Within r2SCAN, Yb4Zr3O12 in P1 is found to have a sizes of spin moments (with spin-orbit coupling, Yb) of 0.85 μB. Within PBEsol, Ga6NP2As3 in P3m1 is found to have a shear modulus (Hill average) of 40.62 GPa, a Young's modulus (Hill average) of 104.4 GPa, an elastic constant C11 of 133.5 GPa, an elastic constant C12 of 62.76 GPa, an elastic constant C13 of 41.87 GPa and an elastic constant C33 of 168.4 GPa. Within r2SCAN, Ti4CrIr3 in P4/mmm is found to have a mean Bader charge (Ti) of 1.40 e, a mean Bader charge (Cr) of -0.75 e and a mean Bader charge (Ir) of -1.61 e. HfCoSi in Pnma (ε_biax = +2% in the (010) plane) was studied in PBEsol, where its volume equals 14 Å³/atom. Y(CN2)F in Cmcm (at 300 K) was studied in r2SCAN, where its lattice thermal conductivity (a) equals 9.6 W/(m K), its lattice thermal conductivity (b) equals 4.8 W/(m K) and its lattice thermal conductivity (c) equals 6.7 W/(m K). Within r2SCAN+rVV10, boehmite (aluminum oxyhydroxide) in Cmc2_1 is found to have a bulk over shear modulus of 1.54, a longitudinal sound speed of 8.37 km/s, a transverse sound speed of 4.94 km/s, a mean sound speed of 5.48 km/s, a Debye temperature of 818 K and a minimum lattice thermal conductivity of 2.6 W/(m K). In experiments on AlO(OH) (Pmn21), the longitudinal speed of sound is 10.04 km/s (single crystal, 295 K, Brillouin scattering) and the transverse speed of sound is 6.41 km/s (single crystal, 295 K, Brillouin scattering). Within r2SCAN, V6WRu in I4/mmm is found to have a formation energy of -0.2 eV/atom. C11H14BrKN4O2Pt in C2/m was studied in r2SCAN+rVV10, where its electrons per atom (filled shells, Br 4p) equals 5.7 and its band centre from the valence band top (filled shells, Br 4p) equals -1.35 eV. SrY2RhO6 in P21/c was studied in r2SCAN, where its hole mass (at 11° from the normal to the bc plane) equals 5.7 m_e, its hole mass (along b) equals 10 m_e and its hole mass (at 11° from c) equals 11 m_e. Within r2SCAN, Mo2NiRu in P4/mmm is found to have an elastic constant (C11) of 364 GPa, an elastic constant (C12) of 263 GPa, an elastic constant (C13) of 208 GPa, an elastic constant (C33) of 426 GPa, an elastic constant (C44) of 165 GPa and an elastic constant (C66) of 206 GPa. La substituting for Sr in strontium selenite in P2_1/c was studied in r2SCAN+rVV10 with HSE06 band edges, where its zero phonon line (hole capture at charge -3) equals 3.75 eV, its relaxation energy (hole capture at charge -3) equals 1.40 eV, its mean phonon energy (hole capture at charge -3) equals 23 meV, its classical barrier to nonradiative capture (hole capture at charge -3) equals 0.98 eV, its emission peak if radiative (hole capture at charge -3) equals 2.35 eV and its emission width at 300 K (hole capture at charge -3) equals 0.66 eV. Sr2MgPd2Zn in Ibam was studied in r2SCAN, where its colour CIELAB (L*) equals 83, its colour CIELAB (a*) equals -1, its colour CIELAB (b*) equals 12 and its colour CIELAB (C*) equals 12. LiMg2Be8AlN8 in C2/m was studied in HSE06, where its formation energy equals -1.1 eV/atom. Within r2SCAN, cerium oxytelluride in I4/mmm is found to have an elastic constant (C11) of 156 GPa, an elastic constant (C12) of 38.5 GPa, an elastic constant (C13) of 38.4 GPa, an elastic constant (C33) of 105 GPa, an elastic constant (C44) of 21.5 GPa and an elastic constant (C66) of 53.7 GPa. P substituting for N in β-calcium nitride (growth conditions giving the lowest defect formation energy) was studied in r2SCAN with HSE06 band edges, where its formation energy with Fermi level in mid gap equals 1.46 eV. Within optB88-vdW, Heusler ScPd2In (remark: without LO-TO splitting) is found to have a highest zone-center phonon of 197 cm-1.